CrZnF<sub>6</sub> (R-3) by r2SCAN+U -> mass density 4.02 g/cm^3, formation energy with respect to competing phases -34 meV/atom
MgTi3ON3 (P4/mmm) by PET-OMAD, quasi-harmonic to first order (on a structure that the potential relaxed and DFT didn't) -> average linear thermal expansion coefficient at 300 K (machine-learning potential) 8.5 10⁻⁶/K, mean α<sub>L</sub> (ML potential, 300–1000 K) 10.3 10⁻⁶/K, lattice thermal expansion coefficient (1/a)(da/dT) at 300 K with an ML potential 7.4 10⁻⁶/K, coefficient of thermal expansion in the b direction at 300 K calculated with a machine learning interatomic potential 7.4 10⁻⁶/K, axial thermal expansivity (1/c)(dc/dT) at 300 K from an ML potential 10.8 10⁻⁶/K
LiBO<sub>2</sub> (Pnma) by r2SCAN meta-GGA -> volume per atom 9.6 Å^3/atom [observed: LiBO2 (P21/c): volume 9.26 Å³/atom (diffraction)]
ZnCdO<sub>2</sub> (I-42d) by DD-r2SCANH with spin-orbit coupling -> DD-r²SCANH direct–fundamental gap difference E<sub>g</sub>,dir − E<sub>g</sub> 0.00 eV
RuMnP (P-62m) by DFT (PBE) -> enthalpy of formation -0.48 eV/atom
HgF<sub>2</sub> (Fm-3m) by DFT (PBE) -> calculated minimum vertical band gap 0.922 eV
ZnSe, (10-10) film, about 10 Å thick, with Te for the outermost Se by DFT-LDA -> calculated minimum vertical band gap 1.213 eV
ReMoS<sub>3</sub>Se (Pm), +3% biaxial strain in the (001) plane, other dimensions held by r2SCAN meta-GGA -> calculated band gap 0.00 eV